Simulation summary

Compound  Space group  Case  expt.  Method  Remark  Result
Sr<sub>2</sub>Zr<sub>7</sub>O<sub>16</sub>  R-3, No. 148  hydrogen interstitial defect  -  r²SCAN with HSE06 band edges  further charges may be stable  transition level (+/-) above E<sub>v</sub> 3.61 eV; transition level (+/-) below E<sub>c</sub> 2.06 eV
(110)-oriented KAgSe surface  P4/nmm, No. 129  outermost layer a half layer of Ag, subsurface KSe, from the bulk band edges  -  r²SCAN+rVV10  -  surface electron affinity χ 3.15 eV
Pd<sub>5</sub>AgAs  P4/mmm, No. 123  -  -  r2SCAN  -  stiffness coefficient c<sub>11</sub> 198 GPa; stiffness coefficient c<sub>12</sub> 137 GPa; stiffness coefficient c<sub>13</sub> 125 GPa; stiffness coefficient c<sub>33</sub> 205 GPa; stiffness coefficient c<sub>44</sub> 53.1 GPa; stiffness coefficient c<sub>66</sub> 64.0 GPa
Mo<sub>2</sub>GaC(10-10)/ScAl<sub>3</sub>C<sub>3</sub>(0001) interface  -  -  -  r²SCAN+rVV10  -  shortest nearest-neighbour distance across the interface 2.04 Å; interfacial dipole 2.08 eV
copper oxychloride  C2/m, No. 12  -  -  r²SCAN+U  -  magnetization M 0.00 μ_B/atom
BiMgO<sub>2</sub>F  P2<sub>1</sub>/m, No. 11  -  -  r2SCAN  -  principal EFG component V<sub>zz</sub> at the Bi site -61.9 ×10²¹ V/m²; EFG asymmetry parameter η at the Bi site 0.02; size of the Bi NMR quadrupolar coupling C<sub>Q</sub> 632 MHz; highest pure quadrupole resonance frequency of bismuth 105 MHz; principal EFG component V<sub>zz</sub> at the Mg site 0.88 ×10²¹ V/m²; EFG asymmetry parameter η at the Mg site 0.57
NaHgPO<sub>4</sub>  Cmcm, No. 63  -  -  r2SCAN  -  mean atomic volume 12.7 Å³ per atom
thallium gallium telluride  I4/mcm, No. 140  -  a = 8.429 Å  PBEsol  -  density 7.455 g/cm3; avg. NN distance r<sub>NN</sub> 2.836 Å; a-axis lattice constant 8.349 Å; unit cell dimension c 6.765 Å; mean Tl-site bond distance (CN = 10) 3.493 Å
RbIn<sub>4</sub>Br<sub>5</sub>  I4/m, No. 87  -  -  r²SCAN+rVV10  -  electron mass m* in the basal (ab) plane 0.56 m_0; electron mass parallel to the c-axis 0.31 m_0
thallium tungstate  P-3m1, No. 164  -  Tl2WO4 (hexagonal): density = 7.854 g/cm³; Tl2WO4 (phase not stated): formation enthalpy = -1159 kJ/mol (298 K)  r2SCAN  -  E_above_hull 10 meV atom⁻¹; atomization energy per atom 5.11 eV per atom; density 7.79 g/cm3; ΔE<sub>f</sub> with SOC -1.691 eV per atom
Sr<sub>9</sub>Cu<sub>2</sub>Zn<sub>4</sub>O<sub>14</sub>  C2/m, No. 12  -  -  r2SCAN  -  shear modulus 43.0 GPa; E-modulus 112 GPa; Poisson's ratio 0.30; density 5.21 g/cm3; bulk modulus 92.4 GPa; universal elastic anisotropy index 0.14
thallium zinc phosphate  P2<sub>1</sub>, No. 4  -  -  r2SCAN  -  effective mass of holes in the b direction 2.6 m_0; hole mass 6° off the c-axis 10 m_0; hole effective mass at 6 degrees from the direction perpendicular to the bc plane 20 m_0
Sm<sub>3</sub>Cu<sub>3</sub>Sb<sub>4</sub>  I-43d, No. 220  at 300 K  -  r2SCAN  -  cubic anharmonic force as a percentage of the harmonic force at classical thermal displacements 17; % of heat-carrying phonon scattering from 4ph processes 5
HfZr<sub>2</sub>Ni<sub>4</sub>Bi<sub>2</sub>Sb<sub>2</sub>  I-42m, No. 121  -  -  r2SCAN  -  m<sub>e</sub>* (DOS) 0.45 m_0; effective conduction band density of states (300 K) 7.7e+18 per cm³; energy separation to the next conduction band 0.08 eV; valence-band hole effective mass 0.63 m_0; density-of-states mass m<sub>d</sub>* for holes 1.8 m_0; N<sub>V</sub> (300 K) 6.1e+19 per cm³
Gd2Te3  Pnma  -  -  r²SCAN+rVV10  -  pressure derivative of the band gap -56.0 meV/GPa; calculated band-gap deformation potential dE_g/d ln V 3.10 eV; calculated volume deformation potential of the minimum direct band gap 3.10 eV; fractional change in magnetic moment per fractional change in volume 0.01; bulk modulus 55.5 GPa
Sr<sub>3</sub>Al<sub>4</sub>  Immm, No. 71  -  -  r2SCAN  -  Sr 4d projected DOS at the Fermi level (states/eV per Sr atom) 0.46; Al 3p projected DOS at the Fermi level (states/eV per Al atom) 0.59
(110)-oriented TiFeRhGa surface  F-43m, No. 216  outermost layer TiFeRhGa, subsurface TiFeRhGa  -  r2SCAN  -  specific surface energy 2.14 J/m²
zinc oxide  P3m1, No. 156  -  ZnO (phase not stated): electron mass = 0.24 m_e (single crystal, bare mass, above LO phonon frequency, Faraday effect)  LDA  -  electron effective mass 0.15 m_0
Sc2Cr4Ge3C3  C2/c  -  -  r2SCAN  -  shortest Cr–C bond length 2.01 Å; shortest Sc–C bond length 2.25 Å; shortest Cr–Ge bond length 2.66 Å
BaZnCr<sub>2</sub>O<sub>8</sub>  R-3, No. 148  at 300 K  -  r2SCAN  -  median phonon mean free path for heat conduction 12 nm; median heat-carrier speed 2.2 km/s; median relaxation time τ of the heat carriers 4.4 ps
In2WN4  Fd-3m  -  -  r²SCAN+rVV10  -  K<sub>0</sub> 209 GPa
BiCu16Zn7AlSi7Te32  Cm  (100) surface  -  r2SCAN  may be polar  specific surface energy 0.37 J/m²
SrSmNiO<sub>4</sub>  I4mm, No. 107  double counting: following, bands: r2scan, kelvin: 600  -  r²SCAN+DMFT at 600 K, paramagnetic, with an assumed rate for phonons  -  DMFT resistivity at 600 K 197 micro-ohm cm
SrCu<sub>3</sub>Rh<sub>4</sub>O<sub>12</sub>  Im-3, No. 204  -  -  r²SCAN+U  -  interband contribution to ε<sub>2</sub> at 0.5 eV 25; interband contribution to ε<sub>2</sub> at 0.75 eV 11; interband contribution to ε<sub>2</sub> at 1 eV 5.4; interband contribution to ε<sub>2</sub> at 1.25 eV 2.6; interband contribution to ε<sub>2</sub> at 1.5 eV 2.1; interband contribution to ε<sub>2</sub> at 2 eV 6.9
(20-1)-oriented Ga<sub>4</sub>SnO<sub>8</sub> surface  C2/m, No. 12  outermost layer O, subsurface Ga  -  r2SCAN  -  outward relaxation of surface O atoms relative to the slab center 0.03 Å
BiOF  Pnma  -  -  r²SCAN shifted to the HSE06 gap with spin–orbit coupling  -  lowest photon energy with direct absorption coefficient α<sub>dir</sub> ≥ 1 μm⁻¹ 4.18 eV; calculated energy difference ΔE (absorption onset minus band gap) 0.07 eV; lowest photon energy with direct absorption coefficient α<sub>dir</sub> ≥ 10 μm⁻¹ 4.44 eV; direct-transition absorption coefficient α(589 nm) 0.00 per μm; ideal solar cell efficiency for a 0.5 μm thick absorber with direct absorption only 0.0 %
Cs<sub>3</sub>RbZn<sub>2</sub>Sn<sub>2</sub>  Pm, No. 6  -  -  HSE06  -  calculated E<sub>g</sub>^dir 0.93 eV; calculated fundamental gap including spin–orbit effects 0.94 eV; calculated E<sub>g</sub>^dir (with SOC) 0.94 eV
Imma Zn2SnO4(101) [spinel (111)] on R-3 CaSnO3(01-12)  -  -  -  r²SCAN+rVV10 with HSE06 band edges  -  VBO (Zn<sub>2</sub>SnO<sub>4</sub> − CaSnO<sub>3</sub>) 0.68 eV; CBO (Zn<sub>2</sub>SnO<sub>4</sub> − CaSnO<sub>3</sub>) -1.30 eV
Ag6IrF12  R-3  -  -  r2SCAN  -  vib. free energy (50 K) 35 meV atom⁻¹; vib. free energy (100 K) 30 meV atom⁻¹; vib. free energy (200 K) 9 meV atom⁻¹; vib. free energy (298 K) -22 meV atom⁻¹; vib. free energy (600 K) -159 meV atom⁻¹; vib. free energy (1000 K) -399 meV atom⁻¹
Cu2MgSiSe2S2  Fmm2  -  -  r2SCAN  -  electron polaron coupling constant α 0.346; electron polaron binding energy 14 meV; electron polaron effective mass 0.25 m_0; Fröhlich electron-phonon coupling parameter for holes 0.682; E<sub>bind</sub> of the hole polaron 28 meV; polaron mass for holes 0.99 m_0
ZrMg<sub>2</sub>Ga  I4/mmm, No. 139  -  -  RPA@r²SCAN  -  formation energy from the elements -0.12 eV per atom
Pb2HgO2I2  C2/m  -  -  r²SCAN+rVV10  -  in-plane electron effective mass 0.45 m_0; m<sub>e</sub>* (DOS) 0.75 m_0; effective conduction band density of states (300 K) 1.6e+19 per cm³; energy separation to the next conduction band 1.01 eV; valence-band hole effective mass 0.88 m_0; in-plane hole effective mass 1.0 m_0